DFT results

monoclinic Hg3RhSe2F5 (Cm); r²SCAN+D4; volume per atom: 20.3 Å³ per atom
Na2Ni(SO4)F2 (C2/m); DFT (r2SCAN); volume per atom: 12.4 Å³ per atom
FeP4 (C2221); DFT (r2SCAN); volume per atom: 14.1 Å³ per atom [measured: volume 14.13 Å³/atom (diffraction)]
tetragonal Li6WN4 (P4_2/nmc); DFT (r2SCAN); volume per atom: 9.8 Å³ per atom
L21 ZrPd2Al; DFT (PBEsol); volume per atom: 16.3 Å³ per atom
cubic LuPd3B (Pm-3m); DFT (r2SCAN); volume per atom: 15.4 Å³ per atom [measured: volume 13.68 Å³/atom (diffraction)]
BaPb3Se4 (Pm-3m); DFT (PBEsol); volume per atom: 30.2 Å³ per atom
CsCl-type RbCl; DFT (PBE); volume per atom: 32.0 Å³ per atom [measured: RbCl (Fm-3m): volume 35.60 Å³/atom (diffraction)]
orthorhombic KPbBi (Pnma); r²SCAN+rVV10; volume per atom: 36.7 Å³ per atom
cubic BeCl2 (I2_13); r²SCAN0; volume per atom: 78.7 Å³ per atom [measured: BeCl2 (Ibam): volume 22.58 Å³/atom (diffraction)]
monoclinic PtAl2I8 (C2/m); r²SCAN+rVV10; volume per atom: 39.6 Å³ per atom
cubic Zr3Hf (Pm-3m); DFT (PBEsol); volume per atom: 22.1 Å³ per atom
fluorite CaF2, biaxially strained by -1.5% in the (001) plane; PET-OMat-S (machine-learned potential); volume per atom: 13.7 Å³ per atom [measured: unstrained CaF2 (Fm-3m): volume 13.59 Å³/atom (298 K, diffraction)]
K2HgO2 (I4/mmm); r²SCAN+rVV10; volume per atom: 20.7 Å³ per atom [measured: volume 21.42 Å³/atom (diffraction)]
orthorhombic PtSbAs (Pmn2_1); r²SCAN+rVV10; volume per atom: 21.0 Å³ per atom
orthorhombic Sr3Pd2O5 (Immm); r²SCAN+rVV10; volume per atom: 14.5 Å³ per atom
cubic AlP; DFT-LDA; volume per atom: 20.0 Å³ per atom
Be (P63/mmc), at 3 GPa; r²SCAN+D4; volume per atom: 7.7 Å³ per atom [measured: Be (P63/mmc) at ambient pressure: volume 8.11 Å³/atom (diffraction)]
trigonal Tl2CdO2 (P-3m1); hybrid DFT (HSE06); volume per atom: 19.4 Å³ per atom
EuReMnB6 (Imm2); DFT (PBE); volume per atom: 9.7 Å³ per atom
monoclinic B2SeS2 (P2_1/m); r²SCAN+rVV10; volume per atom: 22.4 Å³ per atom
K3Na(SO4)2 (P-3m1); hybrid DFT (HSE06); volume per atom: 14.9 Å³ per atom [measured: volume 14.59 Å³/atom (diffraction)]
Li7TbCd2 (P4/mmm); DFT (r2SCAN); volume per atom: 21.2 Å³ per atom
cubic LiBaI3 (Pm-3m); DFT (r2SCAN); volume per atom: 36.1 Å³ per atom